formula  symmetry  case  theory  remark  calculated band gap [eV]  experimental value
LiNbCoAl  F-43m  -  DFT (r2SCAN)  -  0.69  -
Zr3Pd2Cu intermetallic  #123  -  DFT (r2SCAN)  -  0.00  -
gallium chloride (GaCl3)  #12  -  hybrid DFT (HSE06)  -  5.61  -
Rb2UO2Cl4·2H2O  #2  -  hybrid DFT (HSE06)  -  4.27  -
barium indium oxide (BaIn2O4)  #182  -  PBEsol+D3(BJ)  -  1.30  BaIn2O4 (monoclinic, P21/c): band gap = 2.8 eV (powder, diffuse reflectance)
Ag2TeSeS2  #9  -  hybrid DFT (HSE06)  -  1.67  -
sodium cerium selenide (NaCe3Se4)  #221  -  hybrid DFT (HSE06)  -  0.00  -
CaIr5Zn7 intermetallic  #44  -  DFT (r2SCAN)  -  0.00  -
Kr  #194  under 3 GPa  ωB97X  -  13.34  Kr (solid, Fm-3m) at ambient pressure: band gap = 11.7 eV (from Wannier series limit, n=2 and 3 lines, optical exciton series)
Ag2CoGe2Te5  #147  -  r2SCAN+rVV10  -  0.00  -
hcp Tc  -  nonmagnetic calculation  DFT (r2SCAN)  -  0.00  Tc (P63/mmc): band gap = 0 eV (a metal, no gap)
lithium strontium germanide (LiSr2Ge3)  #58  -  hybrid DFT (HSE06)  -  0.00  -
Ca3PtAl3Sn2 intermetallic  #189  (10-10) slab, slab thickness = 6.3 Å  HISS+SOC  -  0.00  -
Ca2Pt3Ge  R-3m  -  hybrid DFT (HSE06)  -  0.00  -
silver indium selenide (AgInSe2)  #123  -  hybrid DFT (HSE06)  -  0.00  AgInSe2 (chalcopyrite, I-42d): band gap = 1.2 eV (direct)
Pr2Te4O11  #15  r²SCAN-relaxed geometry  PBEsol with ACBN0's U's  4f levels left out  4.20  -
scandium tantalum oxide (ScTaO4)  #14  -  hybrid DFT (HSE06)  -  4.24  -
barium cobalt fluoride (BaCoF4)  #9  -  hybrid DFT (HSE06)  -  5.14  -
MgZrIrMn intermetallic  #216  -  DFT (r2SCAN)  -  0.00  -
FePd5Ag2 intermetallic  #139  -  hybrid DFT (HSE06)  -  0.00  -
C8H24In2N2  #14  constrained to the C8H24Al2N2 lattice  HSE06+D3  -  5.48  -
Sr23CuW7ReO48  #2  -  r2SCANh  -  1.36  -
LaAuAs  P63/mmc  -  DFT (r2SCAN)  -  0.00  -
SrCdTl2 intermetallic  #225  -  hybrid DFT (HSE06)  -  0.00  -
Na2ZnGeO4  #7  -  hybrid DFT (HSE06)  -  4.56  -
tin oxide (SnO2)  #62  -  hybrid DFT (HSE06)  -  3.20  SnO2 (P42/mnm): band gap = 3.6 eV (300 K, optical)
strontium gadolinium aluminum oxide (SrGdAlO4)  #63  -  hybrid DFT (HSE06)  -  4.72  -
Y3Ni2Cu4 intermetallic  #12  -  DFT (r2SCAN)  -  0.00  -
CsScS2O8  #164  -  hybrid DFT (HSE06)  -  6.25  -
V8Mo  I4/mmm  (101) surface, 11.3 Å film  r2SCAN+SOC  -  0.00  -
ordered CsBr0.2Cl0.8  #87  -  hybrid DFT (HSE06)  -  5.77  -
PrH2Br  #166  -  hybrid DFT (HSE06)  4f levels left out  2.54  -